| Crystal | Space group | Case | Theory | Remark | Result | expt. |
|---|---|---|---|---|---|---|
| NpO2I | No. 11 | - | HSE06 | - | calculated E_g^dir 1.29 eV | - |
| BiGaIr2S6 (bismuth gallium iridium sulfide) | No. 11 | gallium antisite on the iridium site (Ga(Ir)), crystallographic site 2e at (0.46, 0.25, 0.35), synthesis conditions most favoring the defect | r2SCAN with HSE06 band edges | - | formation energy with the Fermi level at midgap 0.10 eV | - |
| Ge2Ta2O7 | No. 36 | hole transport | HSE06 + SOC | - | thermopower S with 1e+18 carriers/cm³ at 900 K 739 uV/K; thermopower S with 1e+19 carriers/cm³ at 900 K 540 uV/K; thermopower S with 1e+20 carriers/cm³ at 900 K 344 uV/K; thermopower S with 1e+21 carriers/cm³ at 900 K 167 uV/K | - |
| monolayer CF stacked on monolayer WTeS | - | - | HSE06 with r2SCAN's spin-orbit shift | - | calculated E_g(bottom layer) 1.65 eV; calculated E_g(top layer) 4.91 eV | - |
| Ag2CdSiTe2Se2 | No. 5 | vacancy on the cadmium sublattice (V(Cd)) | r2SCAN+rVV10 with HSE06 band edges | - | no. of unpaired e⁻ (charge 0) 0.00; no. of unpaired e⁻ (charge -1) 1; no. of unpaired e⁻ (charge -2) 0.00 | - |
| IrTeSe2 | No. 1 | - | r²SCAN | - | elastic constant C11 76.7 GPa; elastic constant C12 23.4 GPa; elastic constant C13 33.0 GPa; elastic constant C22 154 GPa; elastic constant C23 32.9 GPa; elastic constant C33 119 GPa | - |
| AlRuO4 (aluminum ruthenium oxide) | No. 14 | evaluated at temperature T = 300 K | r²SCAN | - | median heat-carrier MFP 66 nm; median speed of heat-carrying phonons 4.5 km s⁻¹; κ-weighted median phonon relaxation time 14 ps | - |
| P-43m Cu3NbS4(110) on Fd-3m Si(110), fit 2 | - | - | r2SCAN+rVV10 | - | shortest interatomic distance across the interface 2.22 Å | - |
| MnCr2VO8 (manganese chromium vanadium oxide) | No. 65 | - | r2SCAN+U | - | net magnetization 0.17 μ_B/atom | - |
| La2Zr2O7 | C2/m | - | r²SCAN | - | modulus of rigidity (G) 22 GPa; elastic modulus 62 GPa | La2Zr2O7 (Fd-3m): Young's modulus 204.6 GPa (polycrystal, 98.75% dense, ultrasonic reflection); La2Zr2O7 (pyrochlore, Fd-3m): shear modulus 94.2 GPa (ceramic, 298 K, fully dense value, ultrasonic pulse-echo) |
| rutile SnO2 | P42/mnm | Ga on Sn's site next to Zn on Sn's site | r²SCAN | - | (2-/3-) defect level above the top of the valence band 1.22 eV | - |
| Sc4HfRu5 | P4/mmm | - | r²SCAN | - | DOS(E_F) (with SOC) 0.61 per eV per atom; E_coh with spin-orbit coupling 5.90 eV atom⁻¹ | - |
| Y2ScTe4 | C2/m | - | r2SCAN+rVV10 | - | Sc spin moment magnitude (with SOC) 0.29 Bohr magnetons | - |
| Sr3Ag8In3 | Immm | - | r²SCAN | - | imaginary part of the interband dielectric function at 0.5 eV 92; imaginary part of the interband dielectric function at 0.75 eV 63; imaginary part of the interband dielectric function at 1 eV 45; imaginary part of the interband dielectric function at 1.25 eV 36; imaginary part of the interband dielectric function at 1.5 eV 21; imaginary part of the interband dielectric function at 2 eV 12 | - |
| Ca5MgTe6 (calcium magnesium telluride) | No. 12 | magnesium-site lithium (Li(Mg)), Δμ at the growth limit of lowest defect ΔH_f | r2SCAN+rVV10 with HSE06 band edges | - | formation energy with the Fermi level at midgap -0.31 eV | - |
| Sc5Mg2Rh2In | P4/mbm | - | r²SCAN | - | average volume per atom 22.0 A^3/atom | - |
| sinnerite (Cu6As4S9) | - | arsenic interstitial (As(i)), Δμ at the growth limit of lowest defect ΔH_f | r2SCAN with HSE06 band edges | further charges may be stable | defect formation energy of the +3 charge state for E_F at the valence band edge 2.10 eV; defect formation energy of the +2 charge state for E_F at the valence band edge 2.30 eV; defect formation energy of the +1 charge state for E_F at the valence band edge 1.99 eV; defect formation energy of the -1 charge state for E_F at the valence band edge 2.15 eV | - |
| YTi4N6 (yttrium titanium nitride) | No. 5 | - | r²SCAN | - | compression modulus 174 GPa | - |
| Si3Ta2C2N3 | R3m | at 16 GPa | PET-OMat-S (machine-learned potential) | - | average volume per atom 8.8 A^3/atom | - |
| PtZr3Se6Te2 | No. 156 | external pressure of 4.5 GPa | r²SCAN | - | electronic DOS in a window of about ±0.4 eV centered on the Fermi energy 0.235 states/eV per atom | - |
| Ba2SrNb5O15 | P4/mbm | - | r²SCAN | - | barium 5p occupation number per atom 5.9; centre of gravity of the occupied Ba 5p states with respect to the Fermi energy -13.74 eV; niobium 4d occupation number per atom 2.6; centre of gravity of the occupied Nb 4d states with respect to the Fermi energy -6.38 eV; oxygen 2p occupation number per atom 4.9; centre of gravity of the occupied O 2p states with respect to the Fermi energy -5.12 eV | - |
| C6H10BF4N3O2 | P21 | - | r2SCAN+rVV10 | - | electron density-of-states effective mass 18 m_e; N_C (300 K) 1.9e+21 cm^-3; energy separation between the two lowest conduction bands 0.00 eV; valence-band hole effective mass 5.1 m_e; density of states effective mass of holes 5.0 m_e; 300 K effective density of valence-band states N_V 2.8e+20 cm^-3 | - |
| intermetallic WAl5 | No. 182 | neutral vacancy on the tungsten sublattice (V(W)), tungsten chemical potential at its upper limit | r²SCAN | - | unrelaxed formation energy E_f 3.15 eV; change in net magnetic moment 0.0 Bohr magnetons | - |
| InSb2S4Cl | No. 12 | - | r2SCAN+rVV10 | - | magnitude of the Cl quadrupole coupling constant 13.9 MHz; highest-frequency Cl NQR line 7.25 MHz | - |